Simulation summary

We ran r2SCAN on tetragonal NaGdCu2F8 (I422, #97) and found that its formation energy is -2.9 eV/atom.

We ran r2SCAN on MgVO3 (Cmcm) and found that its formation energy is -2.8 eV/atom.

We ran r2SCAN+rVV10 on orthorhombic Li3SbS4 (lithium thioantimonate) (Pban, #50) and found that its formation energy is -0.8 eV/atom.

When B2 PdCu is calculated with PBE, the formation energy is -0.1 eV/atom. Experimentally, it has a formation enthalpy of -25.3 kJ/mol.

We ran MACE-MPA-0 (machine-learned potential) on tetragonal ZrTaSi2 (P4/mmm, #123) and found that its formation energy is -0.4 eV/atom.

When hexagonal ordered Ta0.5Nb0.5N (P-6m2, #187) is calculated with MACE-MPA-0 (machine-learned potential), the formation energy is -1.1 eV/atom.

When orthorhombic RuPo2 (Pbcn, #60) is calculated with r2SCAN+rVV10, the formation energy is 0.0 eV/atom.

We ran r2SCAN on rhombohedral Ag5Ge (R32, #155) and found that its formation energy is 0.1 eV/atom.

When InAl2PAs2 (I-4m2) is calculated with PBEsol, the formation energy is -0.4 eV/atom.

We ran PBE on orthorhombic RuIr3O8 (Cmmm, #65) (remark: doubtful: it includes the strain energy of another functional's geometry) and found that its formation energy is -0.9 eV/atom.

We ran r2SCAN+U on monoclinic MnFeF4 (C2/m, #12) and found that its formation energy is -2.7 eV/atom.

We ran r2SCAN on trigonal RbEuHf2O6 (P-31m, #162) and found that its formation energy is -3.2 eV/atom.

When HgCdSiTe4 (Pc) is calculated with r2SCAN+rVV10, the formation energy is -0.2 eV/atom.

When monoclinic Mn2MoO5 (C2/m, #12) is calculated with r2SCAN+U, the formation energy is -2.0 eV/atom.

When monoclinic LiAuO2 (C2/m, #12) is calculated with PBEsol, the formation energy is -0.9 eV/atom.

When Ba2Ca2TlAs (P4mm) is calculated with r2SCAN, the formation energy is -0.8 eV/atom.

We ran r2SCAN on tetragonal LaRhTl5 (P4/mmm, #123) and found that its formation energy is -0.3 eV/atom.

We ran r2SCAN+rVV10 on tetragonal Fe3Co5 (P-4m2, #115) and found that its formation energy is -0.1 eV/atom.

When rhombohedral Sr2Hg4TlIn (R-3m, #166) is calculated with PBEsol, the formation energy is -0.5 eV/atom.

We ran r2SCAN on Ti2NiPd (Pmm2) and found that its formation energy is -0.4 eV/atom.

We ran r2SCAN+rVV10 on trigonal TlPb3Se3F (P3m1, #156) and found that its formation energy is -0.9 eV/atom.

When hexagonal Ti2Mo5S13 (P63/m, #176) is calculated with r2SCAN, the formation energy is -1.1 eV/atom.

When orthorhombic Ni4CdP3 (Imm2, #44) is calculated with r2SCAN, the formation energy is -0.4 eV/atom.

When tetragonal V4GaGe3 (I4/mcm, #140) is calculated with LDA, the formation energy is -0.2 eV/atom.